Simulation summary

zincblende zinc sulfide / Stillinger-Weber (force field) / average volume per atom 19.7 A^3/atom; vs experimental value: volume = 20.51 Å³/atom (diffraction)
B1 yttrium antimonide / DFT (PBEsol) / intrinsic resistivity at 300 K 18.2 μΩ cm
ScInSi2O7 (C2), neutral Si vacancy, 33-atom cell, from the pure elements / DFT (PBEsol) / defect formation energy 15.49 eV
W2O5Cl2 (C2/m) / r2SCAN+D4 / heat of formation -2.04 eV atom⁻¹
LaBiO2Cl2 (P21/m) / r2SCANh / calculated direct band gap 4.96 eV / theoretical density 6.43 g/cc / formation energy with respect to competing phases -14 meV atom⁻¹
AcZnSnH (P3m1) / DFT (r2SCAN) / theoretical density 7.95 g/cc / formation energy with respect to competing phases -76 meV atom⁻¹ / energy of cohesion 3.34 eV atom⁻¹
Sr3In2 (I4/mmm) / DFT (r2SCAN) / magnetization M 0.00 Bohr magnetons per atom
PdTe (P63/mmc), on the lattice of ScTe / AM05 (remark: doubtful) / average Fermi velocity 4.489 10⁵ m/s
PtBeSi3 (R3m) / DFT (r2SCAN) / average volume per atom 16.1 A^3/atom
PtCu3 (Pm-3m), -0.75% biaxial strain in the (111) plane / SevenNet-l3i5 (machine-learned potential) / E_strain 1.433 meV atom⁻¹ / mean biaxial stress (tension positive) -2.418 GPa
LaMg2I7 (C2/m) / r2SCAN+rVV10 (remark: or more) / effective electron mass m_n* in the direction of largest mass 50 m_0
potassium orthovanadate (K3VO4) (I-43m) / hybrid DFT (HSE06) / calculated direct band gap 5.52 eV
RbK2Cd3Sb3 (P-6m2) / HSEsol / calculated direct band gap 0.77 eV / theoretical density 4.62 g/cc / formation energy with respect to competing phases 25 meV atom⁻¹
LiMg (P-6m2) / DFT (PBEsol) (remark: doubtful) / average Fermi velocity 8.119 10⁵ m/s
MgHgSe2 (P3m1) / PET-OMat-S (machine-learned potential) / average volume per atom 28.8 A^3/atom
ZnGaAlSe4 (I-4) / DD-r2SCANH with spin-orbit coupling / DD-r2SCANH minimum direct gap minus fundamental gap 0.00 eV
Ti7Sb (Pm-3) / DFT (PBE) / calculated bandgap energy 0.00 eV
Rb2SrCr2O8 (R-3m) / DFT (r2SCAN) / average volume per atom 15.9 A^3/atom
WPtSi (F-43m) / DFT (PBE) / density of states N(E) averaged over approximately E_F ± 0.2 eV 1.147 states/eV per atom / average Fermi velocity 2.890 10⁵ m/s
barium iodate (Ba(IO3)2) (C2/c) / DFT (PBE) / theoretical density 4.55 g/cc / energy of cohesion 3.63 eV atom⁻¹; vs experimental value: density = 5.23 g/cm³ (293 K)
ScInN2 (R3m), biaxially strained by +0.8% in the (0001) plane / DFT (PBEsol) / transverse acoustic velocity v_T in polycrystalline form 2.989 km s⁻¹ / Debye temperature Θ_D from the average sound velocity 405.9 K
manganese bismuth (MnBi) (P4/nmm) / DFT (r2SCAN) / average volume per atom 29.6 A^3/atom; vs experimental value: MnBi (P63/mmc): volume = 24.50 Å³/atom (diffraction)
fergusonite lutetium niobate (C2/c) / DFT (r2SCAN) / theoretical density 7.75 g/cc / formation energy with respect to competing phases -105 meV atom⁻¹ / energy of cohesion 7.11 eV atom⁻¹
KSb2 (C2/m) / hybrid DFT (HSE06) / calculated bandgap energy 0.70 eV
RbBi (P21/c) / r2SCAN+rVV10 / magnetization M 0.00 Bohr magnetons per atom
ZrTa3C4 (Pm-3m) / DFT (PBEsol) (remark: doubtful) / E_mix (ref. ZrC and TaC, both Fm-3m) -7.368 meV atom⁻¹
CoPdBr5 (C2/c) / hybrid DFT (HSE06) / calculated direct band gap 1.74 eV
GeSi5 (P21/m) / DFT (PBEsol) / directionally averaged hole effective mass (harmonic mean) 0.200 m_0
C40 vanadium disilicide / DFT (r2SCAN) / largest atom-resolved magnetic moment 0.18 Bohr magnetons / saturation magnetization 0.06 T / abs((N_↑ − N_↓)/(N_↑ + N_↓)) at E_F 16 % / ferromagnetic stabilization energy relative to the lowest competing magnetic order 1 meV per magnetic atom
CaYS2 (I41/amd) / DFT (r2SCAN) / average volume per atom 21.8 A^3/atom
CsCd2Cl5 (P-3m1) / HSEsol / magnetization M 0.00 Bohr magnetons per atom
alpha-strontium cyanamide / DFT (r2SCAN) / highest hole effective mass in any crystal direction 37.02 m_0 / energy separation to the next band at the valence band maximum 0.00 eV / minimum CB to CB+1 separation ΔE_min around the CBM 0.36 eV / smallest energy separation to the next band among states near the valence band maximum 0.00 eV